Computed values

With rev-vdW-DF2, we obtain for alpha-YPS a calculated smallest direct gap of 4.960 eV.

Calculations on Hf₂ZrSiC₄ in P3m1, no. 156 with HSE06 yield a calculated smallest direct gap of 1.983 eV and a hole mass (harmonic mean over directions) of 0.881 m_e.

Calculations on Cu₄SnGeS₆ in Cm, no. 8 ((100) biaxial strain, ε = +1%) with HSEsol yield a calculated smallest direct gap of 0.524 eV.

Calculations on CsSnGaF₆ in P1, no. 1 (-3.6% [001] uniaxial strain) with HSE06 (remark: doubtful: this method may have relaxed the cell to another structure than the given one) yield a calculated smallest direct gap of 6.088 eV.

Calculations on ordered Cd₀.₆₂₅Hg₀.₃₇₅S in P3m1, no. 156 ((0001) biaxial strain, ε∥ = -3%, ε⊥ = 0) with r2SCAN50 yield a calculated smallest direct gap of 3.771 eV.

Calculations on HfThF₈ in I4̄m2, no. 119 with CAM-B3LYP+SOC yield a calculated smallest direct gap of 12.64 eV, a shear modulus (Hill average) of 24.81 GPa, a Young's modulus (Hill average) of 65.76 GPa, an elastic constant C11 of 199.0 GPa, an elastic constant C12 of 64.93 GPa and an elastic constant C13 of 42.74 GPa.

With r²SCAN, we obtain for the (100) surface of BaHAt in P4/nmm (14.2 Å film) a calculated smallest direct gap of 3.323 eV.

Calculations on SrAg₂S₂ in I4₁/amd, no. 141 with HSE06 yield a calculated smallest direct gap of 3.103 eV and a hole mass (harmonic mean over directions) of 0.527 m_e.

With HSE06, we obtain for YLuAl₂O₆ in R3̄, no. 148 (using the YScAl₂O₆ cell parameters) a calculated smallest direct gap of 6.488 eV.

With DD-PBE0, we obtain for C₆Cl₂N₂S₄ in P2₁/c, no. 14 a calculated smallest direct gap of 2.129 eV.

With HSE06, we obtain for lead(II) titanate (PbTiO₃) in P2₁/m, no. 11 ((100) biaxial strain, ε = -1.5%) a calculated smallest direct gap of 4.156 eV, an energy relative to the unstrained cell of 2.035 meV/atom and a mean in-plane stress, positive in tension of -1.322 GPa.

Calculations on Sr₂MgBi₂ in Cmc2₁, no. 36 with r²SCAN yield a calculated smallest direct gap of 1.018 eV.

Calculations on InGa₃Te₂Se₂ in Cm, no. 8 (-3% [010] uniaxial strain) with HSE06+D3 yield a calculated smallest direct gap of 1.109 eV, an energy relative to the unstrained cell of 6.460 meV/atom and a uniaxial stress, positive in tension of -2.317 GPa.

Calculations on Ga2Te5 in I4/m (+3% uniaxial strain along [100], other dimensions held) with HSE06 yield a calculated smallest direct gap of 1.758 eV. Experiment gives Ga2Te5 (I4/m) a smallest direct gap of 1.36 eV (film, optical absorption corrected for scattering).

With r2SCANh, we obtain for Sn3Be3Se4Te2 in P3m1 a calculated smallest direct gap of 1.335 eV.

With HSE06, we obtain for Cd₂Mg₂SeTe₃ in Pmm2, no. 25 a calculated smallest direct gap of 2.110 eV.